formula, space group, observed, theory, result
La₄Ge₂AsCl, "I4/mmm, #139", -, r2SCAN+rVV10, E above hull 10 meV/atom; cohesive energy of the solid 5.20 eV per atom; DOS at the Fermi level 0.23 per eV per atom; Sommerfeld constant without mass enhancement 4.24 mJ/(mol K²); volumetric mass density 5.81 g/cm^3
Ca₈IrIn₂, "C2/m, #12", -, r2SCAN, E above hull 41 meV/atom; cohesive energy of the solid 2.95 eV per atom; DOS at the Fermi level 0.86 per eV per atom; Sommerfeld constant without mass enhancement 22.2 mJ/(mol K²); volumetric mass density 3.61 g/cm^3; formation energy with SOC -0.352 eV per atom
Pd₅Pt₂Cu₄, "C2/m, #12", -, r2SCAN, E above hull 30 meV/atom; cohesive energy of the solid 4.40 eV per atom; DOS at the Fermi level 0.93 per eV per atom; Sommerfeld constant without mass enhancement 24.2 mJ/(mol K²); volumetric mass density 12.82 g/cm^3; formation energy with SOC -0.086 eV per atom
Co₃PdGa₄, "Pmmm, #47", -, r2SCAN, E above hull 55 meV/atom; cohesive energy of the solid 3.96 eV per atom; DOS at the Fermi level 0.28 per eV per atom; Sommerfeld constant without mass enhancement 5.20 mJ/(mol K²); volumetric mass density 9.32 g/cm^3
Y2Ir3Ge, R-3m, -, r2SCAN, E above hull 52 meV/atom; cohesive energy of the solid 6.47 eV per atom; DOS at the Fermi level 0.59 per eV per atom; Sommerfeld constant without mass enhancement 8.28 mJ/(mol K²); volumetric mass density 12.86 g/cm^3; formation energy with SOC -0.881 eV per atom
Sr₃Cu₂P₄, "C2/m, #12", -, r2SCAN, E above hull 44 meV/atom; cohesive energy of the solid 3.88 eV per atom; DOS at the Fermi level 0.12 per eV per atom; Sommerfeld constant without mass enhancement 2.61 mJ/(mol K²); volumetric mass density 4.39 g/cm^3
6R-TaS2, R3m, "TaS2 (1T, P-3m1): Sommerfeld coefficient = 2.7 mJ/(mol K²) (quenched with excess S; low-temperature points deviate upward, low-temperature heat capacity); TaS2 (P63/mmc): formation enthalpy = -354 kJ/mol (powder, Kubaschewski's thermochemical tables); TaS2 (hexagonal, P63/mmc): density = 6.86 g/cm³; TaS2 (phase not stated): cohesive energy = 5.87 eV per atom", r2SCAN+rVV10, E above hull 6 meV/atom; cohesive energy of the solid 6.03 eV per atom; DOS at the Fermi level 0.54 per eV per atom; Sommerfeld constant without mass enhancement 3.81 mJ/(mol K²); volumetric mass density 7.00 g/cm^3; formation energy with SOC -1.198 eV per atom
Cu₆Au₅Ga, "Cmmm, #65", -, r2SCAN, E above hull 15 meV/atom; cohesive energy of the solid 3.67 eV per atom; DOS at the Fermi level 0.30 per eV per atom; Sommerfeld constant without mass enhancement 8.4 mJ/(mol K²); volumetric mass density 13.85 g/cm^3; formation energy with SOC -0.075 eV per atom
V₆WAl₂, "P-31m, #162", -, r2SCAN, E above hull 120 meV/atom; cohesive energy of the solid 4.93 eV per atom; DOS at the Fermi level 1.07 per eV per atom; Sommerfeld constant without mass enhancement 22.77 mJ/(mol K²); volumetric mass density 7.12 g/cm^3; formation energy with SOC -0.129 eV per atom
U₂Fe₃IrP₄, "P-4m2, #115", -, r2SCAN, E above hull 58 meV/atom; cohesive energy of the solid 5.31 eV per atom; DOS at the Fermi level 0.55 per eV per atom; Sommerfeld constant without mass enhancement 12.9 mJ/(mol K²); volumetric mass density 11.17 g/cm^3; formation energy with SOC -0.765 eV per atom
Cr₄ZnAlC₂, "P-6m2, #187", -, r2SCAN, E above hull 38 meV/atom; cohesive energy of the solid 4.33 eV per atom; DOS at the Fermi level 0.49 per eV per atom; Sommerfeld constant without mass enhancement 9.12 mJ/(mol K²); volumetric mass density 5.97 g/cm^3
MnRh₆Sn, "P4/mmm, #123", -, r2SCAN, E above hull 65 meV/atom; cohesive energy of the solid 5.13 eV per atom; DOS at the Fermi level 0.85 per eV per atom; Sommerfeld constant without mass enhancement 16.08 mJ/(mol K²); volumetric mass density 11.42 g/cm^3; formation energy with SOC -0.231 eV per atom